Cu3RhF8 (C222, No. 21) / HSE06 / maximum absolute local magnetic moment on Cu (atomic-sphere integration) 0.82 μB
Ra2CrTaO6 (Fm-3m, No. 225) / HSE06 / maximum absolute local magnetic moment on Cr (atomic-sphere integration) 2.52 μB
BaMnF6 (Fm-3m, No. 225) / HSE06 / maximum absolute local magnetic moment on Mn (atomic-sphere integration) 2.53 μB
RbYCuBr6 (P1, No. 1) / HSE06 / maximum absolute local magnetic moment on Cu (atomic-sphere integration) 0.58 μB
V2O3F (Amm2, No. 38) / HSE06 / maximum absolute local magnetic moment on V (atomic-sphere integration) 1.49 μB
Mg2MnSbO6 (P21/m) / HSE06 / maximum absolute local magnetic moment on Mn (atomic-sphere integration) 3.34 μB
Rb3PdF6 (P21/c) / HSE06 / maximum absolute local magnetic moment on Pd (atomic-sphere integration) 0.62 μB / maximum absolute local magnetic moment on F (atomic-sphere integration) 0.12 μB
Ra2Cu(OH)6 (P2_1/c, No. 14) / HSE06 / maximum absolute local magnetic moment on Cu (atomic-sphere integration) 0.74 μB
AgPtF6 (C2/m, No. 12) / HSE06 / maximum absolute local magnetic moment on Ag (atomic-sphere integration) 0.62 μB
AgCo3(HPO4)2(PO4) (C2/c, No. 15) / HSE06 / maximum absolute local magnetic moment on Co (atomic-sphere integration) 2.68 μB
RbInVBr6 (P-31c) / HSE06 / maximum absolute local magnetic moment on V (atomic-sphere integration) 2.57 μB
Li2AgUCl8 (P-1) / HSE06 / maximum absolute local magnetic moment on U (atomic-sphere integration) 1.06 μB
Rb3BaAc2O6 (C2/m, No. 12) / HSE06 / maximum absolute local magnetic moment on O (atomic-sphere integration) 0.27 μB
LaCrUO6 (P-31c) / HSE06 / maximum absolute local magnetic moment on Cr (atomic-sphere integration) 2.44 μB
FeV3O8 (P-1, No. 2) / HSE06 / maximum absolute local magnetic moment on Fe (atomic-sphere integration) 3.97 μB / maximum absolute local magnetic moment on V (atomic-sphere integration) 0.74 μB / maximum absolute local magnetic moment on O (atomic-sphere integration) 0.16 μB
Na2HgGaF8 (Cmmm, No. 65) / HSE06 / maximum absolute local magnetic moment on Hg (atomic-sphere integration) 0.34 μB / maximum absolute local magnetic moment on F (atomic-sphere integration) 0.17 μB
LaTiO3 (R-3c) / HSE06 / maximum absolute local magnetic moment on Ti (atomic-sphere integration) 0.65 μB; vs observed: LaTiO3 (Pnma): ordered moment = 0.57 μB (for Ti, at a low temperature, by neutron diffraction, on a powder)
CsTiF4 (P4/nmm, No. 129) / HSE06 / maximum absolute local magnetic moment on Ti (atomic-sphere integration) 0.70 μB
KCu4(PO4)3 (P-1) / HSE06 / maximum absolute local magnetic moment on Cu (atomic-sphere integration) 0.79 μB
YFe2O4 (C2/m, No. 12) / HSE06 / maximum absolute local magnetic moment on Fe (atomic-sphere integration) 3.87 μB / maximum absolute local magnetic moment on O (atomic-sphere integration) 0.21 μB
Rb2U3TaO12 (C2/m, No. 12) / HSE06 / maximum absolute local magnetic moment on U (atomic-sphere integration) 0.86 μB
Ag2ZnF5 (Cmcm) / HSE06 / maximum absolute local magnetic moment on Ag (atomic-sphere integration) 0.33 μB
Rb2K2F5 (Cmce, No. 64) / HSE06 / maximum absolute local magnetic moment on F (atomic-sphere integration) 0.25 μB
CoMnGaO4 (P4_122, No. 91) / HSE06 / maximum absolute local magnetic moment on Mn (atomic-sphere integration) 4.01 μB
InUCl6 (R-3, No. 148) / HSE06 / maximum absolute local magnetic moment on U (atomic-sphere integration) 1.08 μB
PbWF5 (C2/c, No. 15) / HSE06 / maximum absolute local magnetic moment on W (atomic-sphere integration) 1.47 μB
CoPuO4(OH)2 (P-1, No. 2) / HSE06 / maximum absolute local magnetic moment on Co (atomic-sphere integration) 3.04 μB / maximum absolute local magnetic moment on Pu (atomic-sphere integration) 1.27 μB
BeMnSi2O6 (C2/c, No. 15) / HSE06 / maximum absolute local magnetic moment on Mn (atomic-sphere integration) 4.21 μB
MnGe2Cl6 (C2/m) / HSE06 / maximum absolute local magnetic moment on Mn (atomic-sphere integration) 4.44 μB
Na3Cr2VO6 (C2/m, No. 12) / HSE06 / maximum absolute local magnetic moment on Cr (atomic-sphere integration) 2.47 μB / maximum absolute local magnetic moment on V (atomic-sphere integration) 1.53 μB
IrVO5 (C2/c) / HSE06 / maximum absolute local magnetic moment on Ir (atomic-sphere integration) 0.61 μB
Cs2Co(CO3)2 (C2/m, No. 12) / HSE06 / maximum absolute local magnetic moment on Co (atomic-sphere integration) 2.65 μB